Computed values

Fe2Co3Ge (No. 164), compare: mixture by GGA-PBEsol → V_PBEsol 11.16 Å³/atom, E_f (PBEsol) -0.124 eV atom⁻¹, maximum atomic moment m_max at the PBEsol level 2.76 μ_B
rock-salt NbC (Fm-3m), compare: mixture by GGA-PBEsol → V_PBEsol 11.01 Å³/atom, E_f (PBEsol) -0.619 eV atom⁻¹ [experiment: volume = 11.16 Å³/atom (diffraction), formation enthalpy = -140.6 kJ/mol (fcc, 298 K)]